Computed values

Formula	Symmetry	Case	Functional	Remark	Result	lab value
In2Si2S5O	Cm	-	PBEsol+D3(BJ)	doubtful: it includes the strain energy of another functional's geometry	formation energy -0.8 eV per atom	-
Sr6Sc2Al4O15	C2	Sr on Sc's site	HSE06	further charges may be stable	transition level above valence band (+1/-1) 1.01 eV; transition level below conduction band (+1/-1) 4.76 eV	-
TaNbN2	Imm2	-	PBEsol	doubtful	static dielectric constant 25	-
Ta6Nb	R-3	(10-10) surface, 10.6 Å film	r²SCAN+SOC	-	density of states within about 0.2 eV of the Fermi level 1.214 states/eV per atom	-
Pb3Bi2O8	C2/m	-	HSE06	-	calculated band gap 2.3 eV	-
amorphous 68SnO2·23ZnO·9HfO2	-	-	r²SCAN+rVV10	a learned potential made the glass	harmonic heat capacity (500 K) 0.442 J/(g K); harmonic heat capacity (600 K) 0.456 J/(g K)	-
Ti30WMo6N39	C2/m	-	r2SCAN	-	net magnetic moment 0.0 μB per atom	-
Rb4TlI5	Immm	-	r²SCAN shifted to the HSE06 gap with spin–orbit coupling	-	refractive index at 589 nm (along a) 1.90; refractive index at 589 nm (along b) 1.92; refractive index at 589 nm (along c) 1.89	-
BaNi2InSn	P4/nmm	-	r2SCAN	-	interband ε2 (0.5 eV) 66; interband ε2 (0.75 eV) 41; interband ε2 (1 eV) 26; interband ε2 (1.25 eV) 20; interband ε2 (1.5 eV) 16; interband ε2 (2 eV) 13	-
Hf5Rh4Zn	P4/mmm	-	r2SCAN	-	plasma frequency 4.92 eV; rms Fermi velocity 4.87 ×10⁵ m/s; resistivity times mean free path 10.3 ×10⁻¹⁶ Ω m²; lowest plasma frequency 3.06 eV; highest plasma frequency 5.63 eV; resistivity times mean free path along best axis 7.96 ×10⁻¹⁶ Ω m²	-
Si2N2O	Cmc21	Al on Si's site next to O on N's site	r2SCAN	-	lowest energy found relative to the nearest pair (charge 0, 3.21 Å apart) 0.81 eV; lowest energy found relative to the nearest pair (charge 0, 3.23 Å apart) 0.82 eV; lowest energy found relative to the nearest pair (charge 0, 3.47 Å apart) 0.82 eV; lowest energy found relative to the nearest pair (charge 0, 3.89 Å apart) 0.90 eV; lowest energy found relative to the nearest pair (charge 0, 3.9 Å apart) 0.89 eV	-
BaTa2O3(AsO4)2	R-3m	electrons in the conduction band	r²SCAN with spin–orbit coupling	-	highest power factor over relaxation time (300 K) 5.3 ×10¹⁰ W/(m K² s); highest power factor over relaxation time (600 K) 16 ×10¹⁰ W/(m K² s); highest power factor over relaxation time (900 K) 33 ×10¹⁰ W/(m K² s)	-
Ga5As4Sb	R3m	-	PET-OMAD-S (machine-learned potential)	-	lowest optical phonon at the zone centre (negative if imaginary) 37.00 cm⁻¹	-
Zr8AgAuIn2	C2/m	under biaxial strain of +2% in the (001) plane	r2SCAN	-	lowest optical phonon at the zone centre (negative if imaginary) 60.37 cm⁻¹	-
SrSnSi3O9	P-6c2	N on O's site, site 6k at 0.42 0.29 0.25	HSE06	further charges may be stable	transition level above valence band (0/-1) 2.71 eV; transition level below conduction band (0/-1) 3.01 eV	-
NiTeS	Pmn21	-	r2SCAN	-	field gradient Vzz (Ni) 1.80 ×10²¹ V/m²; field gradient's asymmetry (Ni) 0.73; quadrupole coupling size (Ni) 7.06 MHz; highest NQR line (Ni) 3.83 MHz; field gradient Vzz (Te) 62.9 ×10²¹ V/m²; field gradient's asymmetry (Te) 0.23	-
Ti2FeNiSb2	R3m	-	HSE06	-	electronic permittivity 18.6; refractive index 4.31; birefringence 0.054; reflectance below the gap 0.389; electronic polarisability 20.8 Å³ per formula unit	-
Ag4Al3	Immm	under biaxial strain of +2% in the (001) plane	HSE06	-	calculated band gap 0.0 eV	-
Ba2BiMnO6	Fm-3m	-	r²SCAN+U	-	absorption of a small sphere in water (400 to 700 nm) 22 μm²/μm³; absorption of a small sphere in water (700 to 1350 nm) 14 μm²/μm³	-
C18H18N8NiO2	P-1	-	r²SCAN+rVV10	-	bulk modulus 15 GPa	-
AgZn2AlO4	I-42m	T = 600 K	r2SCAN	-	frequency below which heat is carried in 100 nm grains (50%) 95 cm-1; frequency below which heat is carried in 100 nm grains (90%) 196 cm-1	-
MgZnO2	P-4m2	at 1.5 GPa	QSGW	-	calculated smallest direct gap 5.606 eV	MgZnO2 (alloy, P63mc): band gap = 4.5 eV (film)
post-perovskite magnesium metagermanate	-	(011) surface, O-terminated, with O and O beneath, from the bulk band edges	HSE06	-	surface ionization energy 9.5 eV	-
Na2PdO2	Immm	substitutional Mg impurity at the Na site (MgNa), in the growth environment that most promotes this defect	r²SCAN with HSE06 band edges	further charges may be stable	formation energy with Fermi level at valence band top (charge +1) 0.24 eV; formation energy with Fermi level at valence band top (charge 0) 2.24 eV	-